Calculated properties

Within PET-MAD-S 1.6 (machine-learned potential), Ti3W2Ta4 (P-3m1, #164) (remark: without LO-TO splitting) is found to have a highest phonon wavenumber at q = 0 (without LO–TO splitting) of 211 cm⁻¹.

ZnIn2SnF6 (R-3) was studied in DFT-HSE06, where its computed min. direct gap equals 2.91 eV, its computed E_g (with SOC) equals 2.64 eV and its computed minimum direct band gap with spin-orbit coupling equals 2.89 eV.

Within derived from diffusion Monte Carlo on cohesion (with LDA's fixed nodes) and from the RPA on formation and cohesion (on r²SCAN's orbitals), (CH6N3)(C3H2O5N5)·H2O (P-1) is found to have a RPA underbinding in the cohesive energy of 0.21 eV per atom.

magnesium metasilicate (Pbcn, #60) (calculated at 600 K) was studied in DFT-r2SCAN, where its phonon frequency at which cumulative κ_lat reaches 50% of the total equals 123 cm⁻¹ and its phonon frequency at which cumulative κ_lat reaches 90% of the total equals 495 cm⁻¹.

ScAsO3 (R3m) was studied in DFT-r2SCAN, where its u_rms,∥c(Sc, 298 K) equals 0.082 angstrom, its Sc RMS displacement ⊥ c at 298 K equals 0.082 angstrom, its u_rms,∥c(As, 298 K) equals 0.081 angstrom, its As RMS displacement ⊥ c at 298 K equals 0.097 angstrom, its u_rms,∥c(O, 298 K) equals 0.100 angstrom and its O RMS displacement ⊥ c at 298 K equals 0.104 angstrom.

CB electrons in cesium metavanadate (Pbcm, #57) was studied in r²SCAN with spin–orbit coupling (remark: The electrons are so heavy that they may hop rather than move in bands, which the calculation assumes), where its Seebeck coefficient (1e+18 cm⁻³ doping, 900 K) equals -834 μV/K, its Seebeck coefficient (1e+19 cm⁻³ doping, 900 K) equals -636 μV/K, its Seebeck coefficient (1e+20 cm⁻³ doping, 900 K) equals -437 μV/K and its Seebeck coefficient (1e+21 cm⁻³ doping, 900 K) equals -236 μV/K.

Within DFT-r2SCAN, Ni9Mg2Ca (R-3m, #166) is found to have a N(E_F) of 0.75 per eV per atom.

VBa2S4 (I4/mmm, #139) was studied in r²SCAN with spin–orbit coupling, where its m_L(V) with spins along the c direction equals -0.020 Bohr magnetons and its m_orb(V) for M ∥ a equals -0.022 Bohr magnetons.

Within r²SCAN with HSE06 band edges, F substituting for S in CBTS (P3121, #152) (growth environment most conducive to this defect, lattice site 6c (0.06, 0.56, 0.05)) is found to have a formation energy for E_F in the middle of the band gap of 1.68 eV.

The (100) surface of SrPtCuGa2 (P4/nmm) (ending in SrPtCuGa2 over SrPtCuGa2) was studied in DFT-r2SCAN, where its outward shift δz of outer Sr atoms with respect to mid-slab equals -0.06 angstrom, its outward shift δz of outer Pt atoms with respect to mid-slab equals -0.12 angstrom and its outward shift δz of outer Cu atoms with respect to mid-slab equals -0.25 angstrom.

Within r²SCAN+rVV10, monoclinic Y2MoO6(100)/orthorhombic GeS(001) is found to have a work of separation of 0.365 J/m^2, a minimum atom–atom distance between film and substrate of 2.06 angstrom and a dipole potential step across the interface of -0.404 eV.

Hg on Zn's site in HgZn2Te3 (Cc) (site 4a at 0.0 0.25 0.5, in the growth that favours it most) was studied in r²SCAN+rVV10 with HSE06 band edges, where its formation energy (charge 0, Fermi level at VBM) equals 0.04 eV.

Ti6N7 (R-3) was studied in DFT-r2SCAN, where its computed bandgap equals 0.00 eV.

monolayer ZrNCl on TiN(110) was studied in r²SCAN+rVV10 with HSE06 band edges (remark: the sheet didn't stay whole; this method failed a lab check: a barrier's change between two contacts, against spectra), where its n-type barrier height equals -0.110 eV and its p-type barrier height equals 2.99 eV.

Lu2Te4O11 (C2/c) was studied in DFT-r2SCAN, where its ratio of bulk to shear moduli (K/G) equals 1.51, its longitudinal sound velocity equals 4.16 km s⁻¹, its speed of sound (transverse waves) equals 2.47 km s⁻¹, its Debye velocity equals 2.73 km s⁻¹, its Debye temperature T_D equals 337 K and its minimum lattice thermal conductivity equals 0.87 W/(m·K).

Within DFT-r2SCAN, TiAsO4F (C2/c, #15) (calculated at 600 K) is found to have a median heat-carrier MFP of 5.1 nm, a median phonon group velocity (heat-carrying modes) of 3.0 km s⁻¹ and a median phonon lifetime (heat-carrying modes) of 1.9 ps.

Within DFT-r2SCAN, platinum trifluoride (R-3, #148) is found to have a density-of-states mass of conduction electrons of 4.9 m0, an effective density of states at the conduction band edge at 300 K of 2.8e+20 cm⁻³, a ΔE to next CB (same spin) of 0.14 eV, an energy distance to the bottom of the conduction band of opposite spin of 0.20 eV, an effective mass of holes of 3.1 m0 and a valence band DOS mass of 5.3 m0.

Within r²SCAN+D3(BJ), a two-dimensional crystal of Ga6Te5Se (Cm, #8) (2 monolayers) is found to have a cleavage energy E_cl of 0.28 J/m^2.

Within r²SCAN+U and HSE06, Sr6ScCrB6O18 (R-3, #148) is found to have an electronic contribution to the dielectric constant of 3.08, an ionic contribution to the dielectric constant of 6.93, a refr. index of 1.76, a birefringence of 0.037, an electronic zero-frequency reflectivity R(0) of 0.075 and an optical polarizability of 37.3 Å³ per formula unit.

CB electrons in gallium vanadate (Cmcm, #63) was studied in HSE06 with spin–orbit coupling, where its Seebeck coefficient (1e+18 cm⁻³ doping, 300 K) equals -742 μV/K, its Seebeck coefficient (1e+19 cm⁻³ doping, 300 K) equals -543 μV/K, its Seebeck coefficient (1e+20 cm⁻³ doping, 300 K) equals -348 μV/K and its Seebeck coefficient (1e+21 cm⁻³ doping, 300 K) equals -181 μV/K.

Experiment gives NaBO2 (R-3c) a volume of 11.08 Å³/atom (diffraction). sodium metaborate (Cmc21, #36) was studied in DFT (LDA) (remark: doubtful: it relaxed to a cell whose proportions differ from the given one's by over 8%), where its cell volume per atom equals 11.9 Å3/atom.

CaCu8As4 (I4/m) was studied in DFT-r2SCAN, where its average net Bader charge per Ca atom equals 1.48 e, its average net Bader charge per Cu atom equals 0.17 e and its average net Bader charge per As atom equals -0.71 e.

Within r²SCAN with spin–orbit coupling, SrLiN (P42/mmc, #131) (remark: The undoped crystal's own electrons and holes change the coefficient by 10 μV/K or more up to 10¹⁸ per cm³ at 600 K and up to 10¹⁹ at 900 K, and the second set's often at heavier doping and lower temperature too. Those values, of which some even have their sign reversed, hang on the gap, and on giving electrons and holes the same relaxation time. r2SCAN usually makes a gap too narrow. HSE06 gives these bands a gap of 1.14 eV) is found to have an intrinsic Seebeck coefficient along the a axis at 600 K of -462 μV/K, an intrinsic Seebeck coefficient along the a axis at 900 K of -329 μV/K, a Seebeck coefficient along c at zero doping and T = 600 K of -322 μV/K and a Seebeck coefficient along c at zero doping and T = 900 K of -235 μV/K.

Within DFT-r2SCAN, TiScK2As2O (Immm, #71) is found to have a Sc magnetic moment of 0.05 Bohr magnetons, a Ti magnetic moment of 0.61 Bohr magnetons and an As magnetic moment of -0.04 Bohr magnetons.